Calculated properties

crystal, symmetry, system, functional, result, lab value
matlockite (PbFCl), P4/nmm, -, PBEsol, wavenumber of the lowest-lying optical phonon at the Brillouin zone centre (negative if imaginary) 46.23 cm-1; mean coefficient of linear thermal expansion at room temperature 27.86 ×10⁻⁶ K⁻¹; linear thermal expansion coefficient perpendicular to the c axis at room temperature 30.02 ×10⁻⁶ K⁻¹; c-axis coefficient of thermal expansion (CTE) at room temperature 23.55 ×10⁻⁶ K⁻¹; heat-capacity-weighted average of the mode Grüneisen parameters at room temperature 2.424; isobaric heat capacity at room temperature 75.78 J/(mol K), -
ordered InP0.5Sb0.5, "P-4m2, tetragonal", -, PBEsol, wavenumber of the lowest-lying optical phonon at the Brillouin zone centre (negative if imaginary) 46.78 cm-1; mean coefficient of linear thermal expansion at room temperature 4.848 ×10⁻⁶ K⁻¹; heat-capacity-weighted average of the mode Grüneisen parameters at room temperature 0.583; isobaric heat capacity at room temperature 47.16 J/(mol K); standard entropy at 298.15 K 77.48 J/(mol K), -
ordered In0.5Al0.5P, "P3m1, trigonal", -, PET-OMAD-S (machine-learned potential), wavenumber of the lowest-lying optical phonon at the Brillouin zone centre (negative if imaginary) 69.61 cm-1; mean coefficient of linear thermal expansion at room temperature 3.281 ×10⁻⁶ K⁻¹; linear thermal expansion coefficient perpendicular to the c axis at room temperature 4.275 ×10⁻⁶ K⁻¹; c-axis coefficient of thermal expansion (CTE) at room temperature 1.294 ×10⁻⁶ K⁻¹; heat-capacity-weighted average of the mode Grüneisen parameters at room temperature 0.455; isobaric heat capacity at room temperature 43.60 J/(mol K), -
AlB2-type scandium diboride (ScB2), -, -, PBEsol, wavenumber of the lowest-lying optical phonon at the Brillouin zone centre (negative if imaginary) 427.6 cm-1; mean coefficient of linear thermal expansion at room temperature 5.654 ×10⁻⁶ K⁻¹; linear thermal expansion coefficient perpendicular to the c axis at room temperature 4.321 ×10⁻⁶ K⁻¹; c-axis coefficient of thermal expansion (CTE) at room temperature 8.320 ×10⁻⁶ K⁻¹; heat-capacity-weighted average of the mode Grüneisen parameters at room temperature 1.240; isobaric heat capacity at room temperature 48.87 J/(mol K), "linear thermal expansion coefficient 7.1 10⁻⁶/K (293 to 873 K, average over directions), linear thermal expansion coefficient 4.9 10⁻⁶/K (along c, 303 to 1373 K)"
hexagonal lanthanum chloride (LaCl3), -, -, PBEsol, wavenumber of the lowest-lying optical phonon at the Brillouin zone centre (negative if imaginary) 83.18 cm-1; mean coefficient of linear thermal expansion at room temperature 17.25 ×10⁻⁶ K⁻¹; heat-capacity-weighted average of the mode Grüneisen parameters at room temperature 1.184; isobaric heat capacity at room temperature 96.48 J/(mol K); standard entropy at 298.15 K 138.32 J/(mol K), "heat capacity 98.04 J/(mol K) (298 K, adiabatic calorimetry), standard entropy 32.88 cal/(mol K) (298.15 K, cryogenic heat-capacity calorimetry)"
ordered GaP0.5Sb0.5, "P-4m2, tetragonal", -, PET-OMAD-S (machine-learned potential), wavenumber of the lowest-lying optical phonon at the Brillouin zone centre (negative if imaginary) 72.66 cm-1; mean coefficient of linear thermal expansion at room temperature 8.685 ×10⁻⁶ K⁻¹; linear thermal expansion coefficient perpendicular to the c axis at room temperature 4.556 ×10⁻⁶ K⁻¹; c-axis coefficient of thermal expansion (CTE) at room temperature 16.95 ×10⁻⁶ K⁻¹; heat-capacity-weighted average of the mode Grüneisen parameters at room temperature 1.006; isobaric heat capacity at room temperature 46.42 J/(mol K), -
antiperovskite Sc3InC, Pm-3m, -, PBEsol, wavenumber of the lowest-lying optical phonon at the Brillouin zone centre (negative if imaginary) 140.6 cm-1; mean coefficient of linear thermal expansion at room temperature 7.958 ×10⁻⁶ K⁻¹; heat-capacity-weighted average of the mode Grüneisen parameters at room temperature 1.270; isobaric heat capacity at room temperature 110.25 J/(mol K); standard entropy at 298.15 K 131.00 J/(mol K), -
PbSnSSe, "R3m, rhombohedral", -, PBEsol, wavenumber of the lowest-lying optical phonon at the Brillouin zone centre (negative if imaginary) 43.11 cm-1; mean coefficient of linear thermal expansion at room temperature 20.27 ×10⁻⁶ K⁻¹; heat-capacity-weighted average of the mode Grüneisen parameters at room temperature 2.239; isobaric heat capacity at room temperature 101.44 J/(mol K); standard entropy at 298.15 K 183.96 J/(mol K), -
Cd3Se2Te, "P-3m1, trigonal", -, PBEsol, wavenumber of the lowest-lying optical phonon at the Brillouin zone centre (negative if imaginary) 42.95 cm-1; mean coefficient of linear thermal expansion at room temperature 21.74 ×10⁻⁶ K⁻¹; heat-capacity-weighted average of the mode Grüneisen parameters at room temperature 2.502; isobaric heat capacity at room temperature 155.22 J/(mol K); standard entropy at 298.15 K 284.70 J/(mol K), -
anti-CdCl2-type caesium oxide (Cs2O), -, 1.5 GPa, PBEsol, wavenumber of the lowest-lying optical phonon at the Brillouin zone centre (negative if imaginary) 58.24 cm-1; mean coefficient of linear thermal expansion at room temperature 24.23 ×10⁻⁶ K⁻¹; linear thermal expansion coefficient perpendicular to the c axis at room temperature 40.07 ×10⁻⁶ K⁻¹; heat-capacity-weighted average of the mode Grüneisen parameters at room temperature 1.107; isobaric heat capacity at room temperature 73.77 J/(mol K); standard entropy at 298.15 K 137.73 J/(mol K), "Cs2O (R-3m) at ambient pressure: heat capacity 76 J/(mol K) (298 K), standard entropy 146.86 J/(mol K) (298 K)"
InB2N3, "P3m1, trigonal", -, PBEsol, wavenumber of the lowest-lying optical phonon at the Brillouin zone centre (negative if imaginary) 140.8 cm-1; mean coefficient of linear thermal expansion at room temperature 6.978 ×10⁻⁶ K⁻¹; linear thermal expansion coefficient perpendicular to the c axis at room temperature 10.60 ×10⁻⁶ K⁻¹; heat-capacity-weighted average of the mode Grüneisen parameters at room temperature 1.680; isobaric heat capacity at room temperature 88.08 J/(mol K); standard entropy at 298.15 K 67.98 J/(mol K), -
matlockite-type SrFCl, -, -, PBEsol, wavenumber of the lowest-lying optical phonon at the Brillouin zone centre (negative if imaginary) 104.6 cm-1; mean coefficient of linear thermal expansion at room temperature 22.14 ×10⁻⁶ K⁻¹; linear thermal expansion coefficient perpendicular to the c axis at room temperature 26.07 ×10⁻⁶ K⁻¹; c-axis coefficient of thermal expansion (CTE) at room temperature 14.29 ×10⁻⁶ K⁻¹; heat-capacity-weighted average of the mode Grüneisen parameters at room temperature 1.798; isobaric heat capacity at room temperature 72.33 J/(mol K), -
GaAl2PN2, Cm, -, PET-OMAD-S (machine-learned potential), wavenumber of the lowest-lying optical phonon at the Brillouin zone centre (negative if imaginary) 164.2 cm-1; mean coefficient of linear thermal expansion at room temperature 4.200 ×10⁻⁶ K⁻¹; heat-capacity-weighted average of the mode Grüneisen parameters at room temperature 0.749; isobaric heat capacity at room temperature 110.70 J/(mol K); standard entropy at 298.15 K 99.66 J/(mol K), -
alpha-magnesium antimonide (Mg3Sb2), -, -, PET-OMAD-S (machine-learned potential), wavenumber of the lowest-lying optical phonon at the Brillouin zone centre (negative if imaginary) 75.54 cm-1; mean coefficient of linear thermal expansion at room temperature 20.06 ×10⁻⁶ K⁻¹; linear thermal expansion coefficient perpendicular to the c axis at room temperature 15.73 ×10⁻⁶ K⁻¹; c-axis coefficient of thermal expansion (CTE) at room temperature 28.72 ×10⁻⁶ K⁻¹; heat-capacity-weighted average of the mode Grüneisen parameters at room temperature 1.741; isobaric heat capacity at room temperature 122.15 J/(mol K), "linear thermal expansion coefficient 22.3 10⁻⁶/K (polycrystal, 300 to 773 K, dilatometry), linear thermal expansion coefficient 18.8 10⁻⁶/K (trigonal, CaAl2Si2-type, in the basal plane, 299 to 770 K, multi-temperature synchrotron powder XRD), linear thermal expansion coefficient 24.2 10⁻⁶/K (trigonal, CaAl2Si2-type, along c, 299 to 770 K, multi-temperature synchrotron powder XRD), heat capacity 29.862 cal/(mol K) (α, 298 K)"
TlYS2, "R-3m, rhombohedral", -, PET-OMAD-S (machine-learned potential), wavenumber of the lowest-lying optical phonon at the Brillouin zone centre (negative if imaginary) 48.36 cm-1; mean coefficient of linear thermal expansion at room temperature 22.27 ×10⁻⁶ K⁻¹; linear thermal expansion coefficient perpendicular to the c axis at room temperature 7.777 ×10⁻⁶ K⁻¹; c-axis coefficient of thermal expansion (CTE) at room temperature 51.26 ×10⁻⁶ K⁻¹; heat-capacity-weighted average of the mode Grüneisen parameters at room temperature 2.126; isobaric heat capacity at room temperature 98.60 J/(mol K), -
wurtzite CdTe, P63mc, -, PBEsol, wavenumber of the lowest-lying optical phonon at the Brillouin zone centre (negative if imaginary) 27.06 cm-1; mean coefficient of linear thermal expansion at room temperature 4.720 ×10⁻⁶ K⁻¹; linear thermal expansion coefficient perpendicular to the c axis at room temperature 4.711 ×10⁻⁶ K⁻¹; c-axis coefficient of thermal expansion (CTE) at room temperature 4.737 ×10⁻⁶ K⁻¹; heat-capacity-weighted average of the mode Grüneisen parameters at room temperature 0.496; isobaric heat capacity at room temperature 48.80 J/(mol K), "CdTe (F-43m): linear thermal expansion coefficient 4.9 10⁻⁶/K (300 K), linear thermal expansion coefficient 5 10⁻⁶/K (300 K); CdTe (cubic, F-43m): linear thermal expansion coefficient 5 10⁻⁶/K, heat capacity 49.2 J/(mol K) (300 K); CdTe (zincblende, F-43m): Grüneisen parameter -0.85 (low-temperature limit, from thermal expansion)"
RuCoAl2, P4/mmm, -, PET-OMAD-S (machine-learned potential), wavenumber of the lowest-lying optical phonon at the Brillouin zone centre (negative if imaginary) 179.3 cm-1; mean coefficient of linear thermal expansion at room temperature 8.806 ×10⁻⁶ K⁻¹; heat-capacity-weighted average of the mode Grüneisen parameters at room temperature 1.702; isobaric heat capacity at room temperature 88.56 J/(mol K); standard entropy at 298.15 K 92.40 J/(mol K), -
hexagonal close-packed ruthenium (Ru), -, 1.5 GPa, PBEsol, wavenumber of the lowest-lying optical phonon at the Brillouin zone centre (negative if imaginary) 197.6 cm-1; mean coefficient of linear thermal expansion at room temperature 5.633 ×10⁻⁶ K⁻¹; linear thermal expansion coefficient perpendicular to the c axis at room temperature 5.061 ×10⁻⁶ K⁻¹; c-axis coefficient of thermal expansion (CTE) at room temperature 6.777 ×10⁻⁶ K⁻¹; heat-capacity-weighted average of the mode Grüneisen parameters at room temperature 2.045; isobaric heat capacity at room temperature 23.73 J/(mol K), "Ru (P63/mmc) at ambient pressure: linear thermal expansion coefficient 6.4 10⁻⁶/K (polycrystal, 298 K, CRC Handbook value); Ru (hcp, P63/mmc) at ambient pressure: linear thermal expansion coefficient 6.7 10⁻⁶/K (in the basal plane, 300 K), heat capacity 24.2 J/(mol K) (293 K); Ru (hexagonal, P63/mmc) at ambient pressure: linear thermal expansion coefficient 8.8 10⁻⁶/K (along c, 323 K)"
CuPt-type In0.5Ga0.5As, -, -, PET-OMAD-S (machine-learned potential), wavenumber of the lowest-lying optical phonon at the Brillouin zone centre (negative if imaginary) 43.60 cm-1; mean coefficient of linear thermal expansion at room temperature 5.272 ×10⁻⁶ K⁻¹; linear thermal expansion coefficient perpendicular to the c axis at room temperature 2.869 ×10⁻⁶ K⁻¹; c-axis coefficient of thermal expansion (CTE) at room temperature 10.08 ×10⁻⁶ K⁻¹; heat-capacity-weighted average of the mode Grüneisen parameters at room temperature 0.588; isobaric heat capacity at room temperature 47.38 J/(mol K), -
rhombohedral lithium niobate (LiNbO3), "R3c, rhombohedral", 4 GPa, PET-OMAD-S (machine-learned potential), wavenumber of the lowest-lying optical phonon at the Brillouin zone centre (negative if imaginary) 151.0 cm-1; mean coefficient of linear thermal expansion at room temperature 10.36 ×10⁻⁶ K⁻¹; heat-capacity-weighted average of the mode Grüneisen parameters at room temperature 1.282; isobaric heat capacity at room temperature 95.15 J/(mol K); standard entropy at 298.15 K 85.00 J/(mol K), "LiNbO3 (R3c) at ambient pressure: linear thermal expansion coefficient 10 10⁻⁶/K (273 to 673 K, mean linear coefficient), heat capacity 94 J/(mol K) (single crystal); LiNbO3 (hexagonal, R3c) at ambient pressure: standard entropy 85.4 J/(mol K) (298 K)"
ordered Ga0.75Al0.25P, "P3m1, trigonal", -, PBEsol, wavenumber of the lowest-lying optical phonon at the Brillouin zone centre (negative if imaginary) 61.08 cm-1; mean coefficient of linear thermal expansion at room temperature 4.182 ×10⁻⁶ K⁻¹; linear thermal expansion coefficient perpendicular to the c axis at room temperature 4.211 ×10⁻⁶ K⁻¹; c-axis coefficient of thermal expansion (CTE) at room temperature 4.122 ×10⁻⁶ K⁻¹; heat-capacity-weighted average of the mode Grüneisen parameters at room temperature 0.602; isobaric heat capacity at room temperature 43.18 J/(mol K), -
LiYSe2, "R-3m, rhombohedral", -, PBEsol, wavenumber of the lowest-lying optical phonon at the Brillouin zone centre (negative if imaginary) 130.2 cm-1; mean coefficient of linear thermal expansion at room temperature 20.74 ×10⁻⁶ K⁻¹; linear thermal expansion coefficient perpendicular to the c axis at room temperature 16.60 ×10⁻⁶ K⁻¹; c-axis coefficient of thermal expansion (CTE) at room temperature 29.03 ×10⁻⁶ K⁻¹; heat-capacity-weighted average of the mode Grüneisen parameters at room temperature 1.568; isobaric heat capacity at room temperature 97.80 J/(mol K), -
ScYN2, R3m, -, PET-OMAD-S (machine-learned potential), wavenumber of the lowest-lying optical phonon at the Brillouin zone centre (negative if imaginary) 118.1 cm-1; mean coefficient of linear thermal expansion at room temperature 3.239 ×10⁻⁶ K⁻¹; heat-capacity-weighted average of the mode Grüneisen parameters at room temperature 0.602; isobaric heat capacity at room temperature 78.60 J/(mol K); standard entropy at 298.15 K 77.36 J/(mol K), -
ordered Si0.5Ge0.5, "P-6m2, hexagonal", -, PBEsol, wavenumber of the lowest-lying optical phonon at the Brillouin zone centre (negative if imaginary) 66.11 cm-1; mean coefficient of linear thermal expansion at room temperature 3.798 ×10⁻⁶ K⁻¹; linear thermal expansion coefficient perpendicular to the c axis at room temperature 3.575 ×10⁻⁶ K⁻¹; c-axis coefficient of thermal expansion (CTE) at room temperature 4.244 ×10⁻⁶ K⁻¹; heat-capacity-weighted average of the mode Grüneisen parameters at room temperature 0.549; isobaric heat capacity at room temperature 21.60 J/(mol K), -